Calculated properties

Task: estimate the r²SCAN with HSE06 band edges result for a vanadium monovacancy in BaZn<sub>3</sub>V<sub>2</sub>O<sub>10</sub>H<sub>2</sub> in R-3m (in the growth environment that most promotes this defect) (remark: By its imaginary polar vibration the perfect crystal would distort at 0 K, and these numbers are for the undistorted form).
Answer: defect formation energy at the valence band maximum (q = +2) 1.76 eV, defect formation energy at the valence band maximum (q = +1) 3.62 eV, defect formation energy at the valence band maximum (q = 0) 6.16 eV, defect formation energy at the valence band maximum (q = -2) 10.35 eV and defect formation energy at the valence band maximum (q = -4) 17.14 eV

Task: estimate the r²SCAN result for TiAl3 on AlN(0001).
Answer: specific interface energy γ<sub>i</sub> 1.77 J/m^2

Task: estimate the r²SCAN result for Pu<sub>2</sub>Rb<sub>2</sub>O<sub>5</sub> in P4/mmm.
Answer: net spin moment 0.00 μ_B/atom

Task: estimate the r²SCAN result for HgZn<sub>3</sub>Ge<sub>2</sub>Te<sub>8</sub> in C2.
Answer: Hg<sub>2</sub>GeTe<sub>4</sub>–Zn<sub>2</sub>GeTe<sub>4</sub> mixing energy (I-4 endmembers as reference) 0.949 meV/atom

Q: What does r²SCAN+rVV10 give for PaCs<sub>2</sub>Cl<sub>2</sub>F<sub>4</sub> in C2/m?
A: The on-site magnetic moment m_Pa is 0.77 μ_B.

Q: What does r²SCAN give for K<sub>2</sub>ZrB<sub>2</sub>O<sub>6</sub> in R-3m (temp. 300 K)?
A: The lattice thermal conductivity κ<sub>L</sub> in the a direction is 4.8 W m⁻¹ K⁻¹, the κ<sub>L</sub> along b is 4.8 W m⁻¹ K⁻¹ and the c-axis phonon thermal conductivity k<sub>ph</sub> is 2.3 W m⁻¹ K⁻¹.

Q: What does HSE06 give for RuLaBa<sub>2</sub>O<sub>6</sub> in P-1 (pressurized to 8 GPa) (remark: not the ground state)?
A: The maximum site-projected spin moment is 1.849 μ_B.
In experiments on RuLaBa2O6 (P-1) at ambient pressure, the ordered moment is 1.96 μB (powder, for Ru, neutron diffraction).

Task: estimate the PET-MAD-S 1.6 (machine-learned potential) result for HgMg<sub>2</sub>Ge in Fm-3m.
Answer: wavenumber of the lowest-lying optical phonon at the Brillouin zone centre (negative if imaginary) 73.56 cm⁻¹

Q: What does r²SCAN give for Cu<sub>3</sub>ZrSc<sub>2</sub> in P4/mmm?
A: The average Bader volume per Sc atom is 11.5 Å³, the average Bader volume per Zr atom is 16.1 Å³ and the average Bader volume per Cu atom is 21.1 Å³.

Q: What does r²SCAN with spin–orbit coupling give for n-type carriers in AlCo<sub>2</sub>Ta<sub>2</sub>Sb in I-42d (remark: The undoped crystal's own electrons and holes change the coefficient by 10 μV/K or more up to 10¹⁸ per cm³ at 900 K, and the second set's often at heavier doping and lower temperature too. Those values hang on the gap, and on giving electrons and holes the same relaxation time. HSE06 gives these bands a gap of 1.31 eV)?
A: The 300 K Seebeck coefficient when doped to 1e+18 carriers per cubic centimeter is -582 μV K⁻¹, the 300 K Seebeck coefficient when doped to 1e+19 carriers per cubic centimeter is -385 μV K⁻¹, the 300 K Seebeck coefficient when doped to 1e+20 carriers per cubic centimeter is -201 μV K⁻¹ and the 300 K Seebeck coefficient when doped to 1e+21 carriers per cubic centimeter is -71 μV K⁻¹.

Task: estimate the TM result for O1-NiO2 in P-3m1.
Answer: hole effective mass (harmonic mean over directions) 3.521 m_0

Q: What does r²SCAN+rVV10 give for an Ir (111)/TiO<sub>2</sub> (001) (brookite structure) stack (remark: this method failed a lab check: a work of adhesion's change between two substrates)?
A: The ideal work of separation (W<sub>sep</sub>) is 1.42 J/m^2, the work of adhesion (lesser of the work of separation and twice the metal surface energy) is 1.42 J/m^2 and the equilibrium contact angle is 121 degrees.